| Element | Atomic electron affinity (eV) |
|---|---|
| europium (Eu) | 0.12 |
| fluorine (F) | 3.40 |